First-principles data

Formula  Space group  Case  Theory  Remark  Result  experiment
Cu3Au-type PtCu3  -  under biaxial strain of +0.75% in the (111) plane  GGA-PBEsol  -  density of states N(E) averaged over approximately EF ± 0.2 eV 0.471 states/eV per atom; average Fermi velocity 5.139 10⁵ m/s; isotropically averaged Drude plasma energy 6.589 eV; bare in-plane plasma frequency ωp,ab 6.507 eV; Drude ħω_p (c-axis component) 6.750 eV; orientation-averaged ρλ product 8.814 10⁻¹⁶ Ω m²  -
ZrAg2Zn  Fm-3m  -  GGA-PBEsol  -  density of states N(E) averaged over approximately EF ± 0.2 eV 0.359 states/eV per atom; average Fermi velocity 5.748 10⁵ m/s; G_VRH 26.49 GPa; aggregate Young's modulus Y (VRH) 74.21 GPa; elastic stiffness coefficient c11 135.2 GPa; elastic stiffness coefficient c12 119.8 GPa  -
rock salt TaC  -  under biaxial strain of -0.5% in the (001) plane  r²SCAN  -  density of states N(E) averaged over approximately EF ± 0.2 eV 0.301 states/eV per atom; average Fermi velocity 10.02 10⁵ m/s; isotropically averaged Drude plasma energy 8.504 eV; bare in-plane plasma frequency ωp,ab 8.527 eV; Drude ħω_p (c-axis component) 8.457 eV; orientation-averaged ρλ product 6.935 10⁻¹⁶ Ω m²  unstrained TaC (Fm-3m): plasma energy 7.9 eV (fit to optical phase data)
HfVNbN3  I4mm  same cell size and shape as HfTiNbN3  r2SCAN+SOC  -  density of states N(E) averaged over approximately EF ± 0.2 eV 0.535 states/eV per atom  -
B2 IrAl  -  -  optB86b-vdW  doubtful  density of states N(E) averaged over approximately EF ± 0.2 eV 0.283 states/eV per atom  -
NbN  Fm-3m  -  revTPSS  -  density of states N(E) averaged over approximately EF ± 0.2 eV 0.434 states/eV per atom; average Fermi velocity 8.892 10⁵ m/s  -
Re  Fm-3m  -  rVV10  -  density of states N(E) averaged over approximately EF ± 0.2 eV 0.883 states/eV per atom; average Fermi velocity 7.029 10⁵ m/s; G_VRH 178.1 GPa; aggregate Young's modulus Y (VRH) 456.8 GPa; elastic stiffness coefficient c11 529.1 GPa; elastic stiffness coefficient c12 260.7 GPa  Re (P63/mmc): Young's modulus 465.82 GPa (polycrystal, 293 K, sintered, annealed); Re (hcp, P63/mmc): shear modulus 179 GPa (298 K)
LaAuGa  P63/mmc  -  r²SCAN  -  density of states N(E) averaged over approximately EF ± 0.2 eV 0.747 states/eV per atom  -
TaNbN2  P4/mmm  -  DFT-LDA  -  density of states N(E) averaged over approximately EF ± 0.2 eV 0.466 states/eV per atom  -
B2 AgCd  -  -2.4% uniaxial deformation along [111]  rev-vdW-DF2  -  density of states N(E) averaged over approximately EF ± 0.2 eV 0.246 states/eV per atom; average Fermi velocity 15.58 10⁵ m/s  -
cubic TiH2  -  under biaxial strain of -4.5% in the (001) plane, other dimensions fixed  DFT-LDA  -  density of states N(E) averaged over approximately EF ± 0.2 eV 0.442 states/eV per atom; average Fermi velocity 2.178 10⁵ m/s; isotropically averaged Drude plasma energy 3.285 eV; bare in-plane plasma frequency ωp,ab 3.351 eV; Drude ħω_p (c-axis component) 3.150 eV; orientation-averaged ρλ product 11.78 10⁻¹⁶ Ω m²  -
Mo2SiP  P-6m2  -  r²SCAN  -  density of states N(E) averaged over approximately EF ± 0.2 eV 0.444 states/eV per atom; average Fermi velocity 4.499 10⁵ m/s; G_VRH 129.1 GPa; aggregate Young's modulus Y (VRH) 323.4 GPa; elastic stiffness coefficient c11 320.0 GPa; elastic stiffness coefficient c12 117.4 GPa  -
K  Fm-3m  -  r²SCAN  -  density of states N(E) averaged over approximately EF ± 0.2 eV 0.730 states/eV per atom; average Fermi velocity 8.622 10⁵ m/s; G_VRH 1.16 GPa; aggregate Young's modulus Y (VRH) 3.13 GPa; elastic stiffness coefficient c11 3.82 GPa; elastic stiffness coefficient c12 3.24 GPa  K (Im-3m): Young's modulus 3.4 GPa; K (bcc, Im-3m): shear modulus 1.3 GPa
Sn2Cu  P-3m1  -  r²SCAN  -  density of states N(E) averaged over approximately EF ± 0.2 eV 0.408 states/eV per atom; average Fermi velocity 11.46 10⁵ m/s  -
CsCl-type VRu  -  sheared by +3.6% between the [001] and [110] axes  GGA-PBEsol  -  density of states N(E) averaged over approximately EF ± 0.2 eV 1.538 states/eV per atom; average Fermi velocity 3.105 10⁵ m/s; isotropically averaged Drude plasma energy 5.980 eV; orientation-averaged ρλ product 5.037 10⁻¹⁶ Ω m²; strain energy Es 6.112 meV per atom; shear stress 4.144 GPa  -
GeO2  Fm-3m  -  revPBE+D3(BJ)  doubtful  density of states N(E) averaged over approximately EF ± 0.2 eV 0.030 states/eV per atom  -
layered LiTiO2  -  -  r²SCAN  -  density of states N(E) averaged over approximately EF ± 0.2 eV 0.400 states/eV per atom; average Fermi velocity 3.819 10⁵ m/s  -
Ni4GeSi3  R3  -  r²SCAN  -  density of states N(E) averaged over approximately EF ± 0.2 eV 0.314 states/eV per atom  -
(111)-oriented Ta surface  Im-3m  thickness t = 13.3 Å  GGA-PBEsol  -  density of states N(E) averaged over approximately EF ± 0.2 eV 1.294 states/eV per atom  -
RhCu  P3m1  same cell size and shape as AlCu  r²SCAN  -  density of states N(E) averaged over approximately EF ± 0.2 eV 1.136 states/eV per atom; average Fermi velocity 3.118 10⁵ m/s; isotropically averaged Drude plasma energy 5.683 eV; bare in-plane plasma frequency ωp,ab 6.064 eV; Drude ħω_p (c-axis component) 4.834 eV; orientation-averaged ρλ product 7.177 10⁻¹⁶ Ω m²  -
β-LiAl  Fd-3m  at 5 GPa  r²SCAN  -  density of states N(E) averaged over approximately EF ± 0.2 eV 0.127 states/eV per atom; isotropically averaged Drude plasma energy 2.531 eV; orientation-averaged ρλ product 40.35 10⁻¹⁶ Ω m²  -
γ-TiCu  P4/nmm  at 6 GPa  GGA-PBE  -  density of states N(E) averaged over approximately EF ± 0.2 eV 0.576 states/eV per atom; average Fermi velocity 3.951 10⁵ m/s  -
Hg2SnSe2Te  Imm2  -  LAK  -  density of states N(E) averaged over approximately EF ± 0.2 eV 0.288 states/eV per atom  -
Al  Fm-3m  +0.5% biaxial strain in the (110) plane  GGA-PBE  -  density of states N(E) averaged over approximately EF ± 0.2 eV 0.405 states/eV per atom; average Fermi velocity 14.37 10⁵ m/s; isotropically averaged Drude plasma energy 12.38 eV; orientation-averaged ρλ product 5.097 10⁻¹⁶ Ω m²  unstrained Al (Fm-3m): plasma energy 14.9 eV, product of resistivity and mean free path 7.6 10⁻¹⁶ Ω m² (single crystal, by Fuchs' model, residual resistivity against thickness)